{"formula": "C28H10F8Se4", "sg": "P21/c", "xc": "rVV10", "lowest optical phonon at the zone centre (negative if imaginary) [cm⁻¹]": 13.66}
{"formula": "V2Ni2Rh", "sg": "C2/m", "xc": "DFT-r2SCAN", "remark": "metallic, and in good metals electrons carry most of the heat", "bulk over shear modulus": 2.56, "longitudinal sound speed [km/s]": 6.21, "transverse sound speed [km/s]": 3.15, "mean sound speed [km/s]": 3.53, "Debye temperature [K]": 456, "minimum lattice thermal conductivity [W/(m K)]": 1.3}
{"formula": "Mn3AsO8", "sg": "P63mc", "xc": "DFT-HSE06", "sizes of the largest moments within atomic spheres (Mn) [μB]": 2.96}
{"formula": "PtSe4(100) surface", "sg": "P21/c", "case": "slab: large", "xc": "DFT-r2SCAN", "adsorption energy of OH by r2SCAN [eV]": 1.35, "adsorption energy of OOH by r2SCAN [eV]": 4.92, "adsorption energy of OH less that of OOH by r2SCAN [eV]": -3.566}
{"formula": "O7RaU2", "sg": "I41/amd", "xc": "r2SCAN with spin–orbit coupling", "valence spin splitting [meV]": 0.00, "valence spin splitting coefficient α [eV Å]": 0.00, "conduction spin splitting [meV]": 0.00, "conduction spin splitting coefficient α [eV Å]": 0.00}
{"formula": "rock-salt AgCl", "sg": "Fm-3m", "observed": "shear modulus = 7.1 GPa, Young's modulus = 19.99 GPa (single crystal), Poisson's ratio = 0.41 (cerargyrite), C11 = 75.85 GPa (single crystal, 20 K, ultrasonic), C12 = 36.2 GPa (NaCl type, single crystal, 298 K)", "xc": "PBE+D3", "isotropic shear modulus [GPa]": 7.83, "isotropic Young's modulus [GPa]": 22.3, "isotropic Poisson's ratio": 0.426, "elastic constant C11 [GPa]": 71.6, "elastic constant C12 [GPa]": 39.5, "elastic constant C13 [GPa]": 39.5}
{"formula": "cerium(III) sulfide (Ce2S3)", "case": "thin film exposing the (001) face, thickness: approx. 8 Å", "xc": "DFT-r2SCAN", "net magnetic moment [μB/atom]": 0.40}
{"formula": "C10H14Cu2I2N4Se2", "sg": "P21/c", "xc": "r2SCAN+rVV10", "elastic constant (C46) [GPa]": -1.4}
{"formula": "ordered Mg0.75Zn0.25S", "sg": "P-43m", "case": "T = 300 K", "xc": "DFT-r2SCAN", "cubic forces at classical thermal displacements percent of harmonic": 20, "four phonon percent of heat carrying phonons scattering": 9, "tunnelling percent of conductivity": 2}
{"formula": "O10Pb4Zr3", "sg": "I4/mmm", "xc": "DFT-HSE06", "reflectance at 589 nm [%]": 18.77, "refractive index at 589 nm": 2.529, "extinction coefficient at 589 nm": 0.000, "refractive index at 193 nm": 2.678, "extinction coefficient at 193 nm": 1.531}
{"formula": "Ni2Sc2Si", "sg": "Immm", "xc": "DFT-r2SCAN", "nearest neighbours (Ni–Si) [Å]": 2.34, "nearest neighbours (Sc–Ni) [Å]": 2.70}
{"formula": "vanadium monosulfide (VS)", "sg": "Cmcm", "xc": "DFT-r2SCAN", "specific heat at 300 K [J/(g K)]": 0.539}
{"formula": "TiP-type AsHf", "sg": "P63/mmc", "xc": "DFT-r2SCAN", "unscreened plasma energy of free electrons [eV]": 3.11, "least unscreened plasma energy over polarisations [eV]": 2.39, "lowest plasmon [eV]": 19.88, "plasmonic quality −ε1/ε2 at 633 nm": 0.14, "sunlight absorbed by an opaque piece [%]": 45, "daylight through a 10 nm film [%]": 31}
{"formula": "Ba2Pt", "sg": "R-3m", "xc": "r2SCAN+rVV10", "colour CIELAB (L*)": 68, "colour CIELAB (a*)": -10, "colour CIELAB (b*)": 23, "colour CIELAB (C*)": 25}
{"formula": "Pb3S8Sn", "sg": "R-3", "xc": "DFT-PBEsol", "formation energy [eV/atom]": -0.29}
{"formula": "BiGaHf4", "sg": "I422", "xc": "DFT-r2SCAN", "states at the Fermi level [per eV per atom]": 0.33}
{"formula": "CuFeLa2O6", "sg": "P21/c", "case": "double counting: fixed, kelvin: 600", "xc": "PBEsol+DMFT at 600 K with a fixed double counting", "magnetic ions' share of the states at the poorer edge of the gap by DMFT, taken as 0 if there is no gap or a wide band sets it [%]": 0.00}
{"formula": "Al2O15Ti7", "sg": "C2/m", "xc": "DFT-r2SCAN", "magnetisation [T]": 0.15, "spin polarisation at Fermi level [%]": 89}
{"formula": "YZn3/6H-SiC (0001)", "xc": "DFT-r2SCAN", "interface energy [J/m²]": 1.63}
{"formula": "Al2MgSe4", "sg": "R-3m", "case": "T = 300 K", "xc": "r2SCAN+rVV10", "frequency below which heat is carried in 100 nm grains (50%) [cm-1]": 81, "frequency below which heat is carried in 100 nm grains (90%) [cm-1]": 128}
{"formula": "F11FeNaZr2", "sg": "C2/m", "xc": "r2SCAN+U", "largest spin moment within a sphere [μB]": 3.48}
{"formula": "Cl2I4NpRb2", "sg": "C2/m", "xc": "r2SCAN+U", "nearest neighbours (Np–Cl) [Å]": 2.58, "nearest neighbours (Np–I) [Å]": 3.02, "nearest neighbours (Rb–Cl) [Å]": 3.41}
{"formula": "RhTe5", "sg": "Cmmm", "xc": "r2SCAN+rVV10", "field gradient Vzz (Rh) [×10²¹ V/m²]": 7.90, "field gradient's asymmetry (Rh)": 0.05}
{"formula": "CaMn2O6Sn", "sg": "R3", "xc": "r2SCAN+U", "rms displacement along one axis at 0 K (Ca) [Å]": 0.047, "rms displacement along one axis at 0 K (Mn) [Å]": 0.039, "rms displacement along one axis at 0 K (Sn) [Å]": 0.031, "rms displacement along one axis at 0 K (O) [Å]": 0.055}